Calculated properties

Formula	Space group	Case	Functional	Result	lab value
InB2P3	I-4m2, tetragonal	-	PBEsol	volume 15.3 A^3/atom	-
ZrVC2	R-3m, rhombohedral	-	r2SCAN	electrical resistivity at 300 K 59.7 micro-ohm cm	-
LiSn	P62, hexagonal	-	r2SCAN	net magnetic moment μ 0.00 μ_B/atom	-
TbOBr	P4/nmm, tetragonal	-	r2SCAN+rVV10	heat of formation -3.30 eV/atom	-
Ga4Al4P7As	P3m1, trigonal	-1% uniaxial strain along [0001]	GLLB-SC	calculated energy gap 2.04 eV	-
cubic perovskite SrVO3	-	-	r2SCAN	heat of formation -3.04 eV/atom	-
AgGaSe2	Ama2, orthorhombic	-	PET-OMat-S (machine-learned potential)	volume 26.2 A^3/atom	AgGaSe2 (I-42d): volume 24.42 Å³/atom (diffraction)
K3Y(BO3)2	P-3m1, trigonal	-	r2SCAN	volumetric mass density 2.99 g/cm^3; formation energy with respect to competing phases 6 meV per atom; cohesion energy 5.70 eV/atom	-
Ni	Fm-3m, cubic	-	PBEsol	net magnetic moment μ 0.62 μ_B/atom	saturation moment per atom 0.62 μB (0 K)
PbZn17Sn2S17	P3m1	wavelength: 555, thickness: 200	r2SCAN	yellowness (b*) -3; C* 5; planar-surface α_s 76 %; luminous transmittance in daylight (200 nm film) 8 %; spectral width of the hyperbolic region 0.49 eV; polarised reflectance contrast ΔR at 555 nm 13 points	-
Te3SeO8	P-1	-	DD-r2SCANH with spin-orbit coupling	DD-r²SCANH E_g(min. direct) − E_g(fundamental) 0.04 eV	-
Y2Si2O7	C2/m, monoclinic	temperature: 300	Boltzmann equation in PET-MAD, on a structure that the potential relaxed and DFT didn't	wave-like tunneling fraction of κ_L at room temperature from the Boltzmann transport equation with a machine learning potential 3 %; four-phonon scattering rate normalized to the total rate for heat-carrying phonons at room temperature (BTE with MLP force constants) 14 %; phonon MFP at 50% of cumulative κ_L at room temperature from the Boltzmann transport equation with an MLIP 33.1 nm	-